Computed values

With DFT (PBEsol), we obtain for Cl₄Fr₃K (space group #65) a mean atomic volume of 40 Å³ per atom.

Calculations on As₂STe₂ (space group #10) with r2SCAN+D3(BJ) yield a mean atomic volume of 25 Å³ per atom.

With HSEsol, we obtain for ditungsten nitride (space group #59) a mean atomic volume of 12 Å³ per atom.

With MS2, we obtain for CoGa₃ (space group #136) a mean atomic volume of 15 Å³ per atom. As measured, it has a volume of 15.60 Å³/atom (diffraction).